Computed values

Calculations on BaRh$_2$In$_2$ intermetallic (#129) with DFT-r2SCAN yield an imaginary part of the interband dielectric function at 3 eV of 7.6 and an imaginary part of the interband dielectric function at 5 eV of 3.0.
With r²SCAN+rVV10, we obtain for Tl$_2$ZrBr$_2$Cl$_4$ (#12) an electron effective mass for density of states calculations of 3.6 m0, a conduction band effective density of states N$_c$ at room temperature of 1.7e+20 cm^-3, an energy separation between the two lowest conduction bands of 0.00 eV, a valence-band hole effective mass of 1.7 m0, a hole DOS mass m$_{dh}$ of 3.8 m0 and an effective density of states for holes at room temperature of 1.9e+20 cm^-3.
Calculations on Ia-3 La2O3(110) on Pm-3m CsCl(110) with r²SCAN+rVV10 yield a work of interfacial separation of 0.754 J m⁻², a closest atomic contact across the interface of 2.91 Å and an interfacial dipole shift of -0.283 eV.
With r²SCAN+rVV10, we obtain for the HfO$_2$ (100) (polar orthorhombic hafnia type)–Sb (0001) interface (remark: this method failed a lab check: a work of adhesion's change between two substrates) a work of separation (WoS) of 0.42 J m⁻², a work of adhesion W$_{ad}$ (at most 2γ_metal) of 0.42 J m⁻² and a contact angle of 67 °.
Calculations on Ni$_2$FeTaO$_6$ (nickel iron tantalum oxide) (#146) with r²SCAN+U yield a maximum phonon frequency of 786 cm⁻¹, a highest Γ-point LO phonon wavenumber of 786 cm⁻¹, a phonon band center of 357 cm⁻¹, a Debye temperature θ$_D$ from the average phonon frequency of 686 K, a largest gap in the phonon spectrum of 50 cm⁻¹ and a zero-point energy (ZPE) of 66.5 meV per atom.
Calculations on Cu$_{0.59}$Zr$_{0.41}$ glass with DFT-r2SCAN (remark: a learned potential made the glass; this method failed its lab check) yield a κ$_{tot}$ at 600 K of 9.51 W/m-K.
Calculations on BaPt$_2$Ga$_2$ intermetallic (#139) with SevenNet-0 (machine-learned potential) yield a frequency of the lowest Γ-point optical mode (negative values denote imaginary frequencies) of 61.10 cm⁻¹.
With DFT-r2SCAN, we obtain for Cr$_2$C (dichromium carbide) (#58) a heat of formation of 0.01 eV atom⁻¹.
Calculations on LiLa(CO$_3$)$_2$ (#15) (at 300 kelvin) with DFT-r2SCAN yield a size of cubic forces relative to harmonic forces in per cent for classical thermal motion of 13.
With DFT-PBEsol, we obtain for rocksalt niobium(IV) carbide (#225) (under +5.4% shear between [110] and [001]) a frequency of the lowest Γ-point optical mode (negative values denote imaginary frequencies) of 537.6 cm⁻¹.
With r²SCAN+U+rVV10, we obtain for FeCl2·2H2O (C2/m) a net spin moment of 0.00 Bohr magnetons per atom. In experiments on it, the saturation moment per atom is 0.4722 μB (in a saturating field, 4 K, static-field magnetization).
With DFT (LDA), we obtain for rock-salt SiC (Fm-3m) a cell volume per atom of 8.1 Å³ per atom. In the lab, SiC (R3m) shows a volume of 10.33 Å³/atom (diffraction).
Calculations on SrMgNiH$_4$ (strontium magnesium nickel hydride) (#198) with DFT-r2SCAN yield an ε(0) of 17.4.
Calculations on YNiAl$_4$ intermetallic (#51) with DFT-r2SCAN yield a shortest Ni–Al distance of 2.30 Å and a shortest Y–Ni distance of 2.95 Å.
With r²SCAN+rVV10 shifted to the HSE06 gap, we obtain for Ba$_3$Sr$_3$Sb$_4$As$_2$ (#189) a threshold energy for direct absorption of 10 per micrometer of 1.77 eV and a photovoltaic efficiency limit of a 0.5 μm film from direct optical transitions of 6.7 %.
Calculations on ZrTaCr intermetallic (#74) with DFT-r2SCAN yield an elastic constant C$_{11}$ of 182 GPa, an elastic constant C$_{12}$ of 85.0 GPa, an elastic constant C$_{13}$ of 90.2 GPa, an elastic constant C$_{22}$ of 214 GPa, an elastic constant C$_{23}$ of 109 GPa and an elastic constant C$_{33}$ of 150 GPa.
With DFT-r2SCAN, we obtain for Nb$_2$Mn$_3$Co intermetallic (#166) a niobium electric field gradient (V$_{zz}$) of -2.45 ×10²¹ V/m², an asymmetry parameter η of the Nb EFG tensor of 0.23, an absolute value of the nuclear quadrupole coupling constant of niobium of 19.0 MHz, a maximum niobium nuclear quadrupole resonance (NQR) frequency of 3.14 MHz, a manganese electric field gradient (V$_{zz}$) of -1.51 ×10²¹ V/m² and an asymmetry parameter η of the Mn EFG tensor of 0.52.
With DFT-r2SCAN, we obtain for BaSb2Xe5F22 (Fmmm) an ε$_{inf}$ of 2.25, an ε$_{ionic}$ of 3.49, a refraction index of 1.50, a birefringence of 0.115, a normal-incidence reflectivity from ε$_∞$ of 0.040 and an electronic polarizability of 40.7 Å³ per formula unit.
Calculations on Cs$_4$InSbCl$_{12}$ (#123) with r²SCAN+rVV10 yield a heat of formation of -1.79 eV atom⁻¹.
With DFT-r2SCAN, we obtain for GaAl$_2$Sb$_3$ (gallium aluminum antimonide) (#119) a B$_0$ of 55 GPa.
With r²SCAN with HSE06 band edges, we obtain for substitutional Cl on the O site in Sr$_2$Zr$_3$O$_8$ (strontium zirconium oxide) (#12) (crystallographic site 4i, (x, y, z) = (0.4, 0, 0.55)) (remark: further charges may be stable) an emission FWHM at room temperature for hole capture in charge state 0 of 0.68 eV.
Calculations on Ag$_2$BeSnS$_4$ (silver beryllium tin sulfide) (#121) with r²SCAN with spin–orbit coupling (remark: The undoped crystal's own electrons and holes change the coefficient by 10 μV/K or more up to 10¹⁹ per cm³ at 900 K, and the second set's often at heavier doping and lower temperature too. Those values, of which some even have their sign reversed, hang on the gap, and on giving electrons and holes the same relaxation time. r2SCAN usually makes a gap too narrow. HSE06 gives these bands a gap of 1.45 eV) yield a thermoelectric power of the undoped crystal at 600 K with density-of-states scattering of -638 μV/K and a thermoelectric power of the undoped crystal at 900 K with density-of-states scattering of -412 μV/K.
With HSE06 with spin–orbit coupling, we obtain for the Hg$_{0.0625}$Cd$_{0.8125}$Mg$_{0.125}$Se/AlSb heterojunction, strained to Hg$_{0.125}$Zn$_{0.875}$Te (110) a ΔE$_v$ (Hg$_{0.0625}$Cd$_{0.8125}$Mg$_{0.125}$Se relative to AlSb) of -1.242 eV, a computed energy gap of Hg$_{0.0625}$Cd$_{0.8125}$Mg$_{0.125}$Se of 1.426 eV and a computed energy gap of AlSb of 1.506 eV.
With DFT-r2SCAN, we obtain for RbMoSbO6 (Ima2) a volumetric mass density of 4.81 g/cm³, an energy relative to the most stable decomposition products of -22 meV per atom and an E$_{coh}$ per atom of 4.85 eV atom⁻¹.
Calculations on CaFeZrNbO$_7$ (#15) with r²SCAN+U yield an E_above_hull of 12 meV per atom and a volumetric mass density of 4.93 g/cm³.
Calculations on La$_2$W$_2$O$_9$ (lanthanum tungsten oxide) (#2) (temperature: 300) with DFT-PBEsol yield a maximum directional κ$_{lat}$ at room temperature from the phonon BTE with PBEsol force constants of 2.32 W/m-K, a PBEsol-BTE mean phonon thermal conductivity at room temperature neglecting phonon-isotope scattering of 1.87 W/m-K, a 4ph share of the total scattering rate of heat-carrying phonons in a PBEsol phonon BTE calculation at room temperature of 9.8 %, a PBEsol BTE phonon MFP at 50% thermal conductivity accumulation at room temperature of 12.3 nm, an a-axis lattice thermal conductivity at room temperature (BTE, PBEsol) of 2.05 W/m-K and a PBEsol phonon thermal conductivity in the b direction at room temperature from Boltzmann transport theory of 1.57 W/m-K.
Calculations on Mn$_2$Ir$_9$Zn intermetallic (#123) with DFT-r2SCAN yield a DOS at E$_F$ with SOC of 1.00 per eV per atom and a cohesive energy with SOC of 5.60 eV atom⁻¹.
Calculations on AlB2-type yttrium disilicide with DFT-r2SCAN yield a real part ε$_1$ of the complex permittivity for 633 nm light of -19 and an imaginary part of the dielectric function at 633 nm of 23.
Calculations on ordered Cd$_{0.8}$Zn$_{0.2}$O (#79) with DFT-r2SCAN yield an average frequency weighted by the Cd partial VDOS of 133 cm⁻¹, an average frequency weighted by the Zn partial VDOS of 149 cm⁻¹ and an average frequency weighted by the O partial VDOS of 329 cm⁻¹.
With r²SCAN+U+rVV10, we obtain for NiSnBr$_6$ (nickel tin bromide) (#163) an E_above_hull of 0.0 meV per atom, a volumetric mass density of 4.81 g/cm³ and a formation energy with SOC of -0.718 eV atom⁻¹.
With DFT-r2SCAN, we obtain for CaMg2Au2 (I4/mmm) a cell volume per atom of 22.2 Å³ per atom.
Calculations on MnAl (manganese aluminum) (#141) with r²SCAN with spin–orbit coupling yield a spin magnetization of 1.27 T. In experiments on MnAl (L1_0, P4/mmm), the saturation magnetisation is 0.704 T.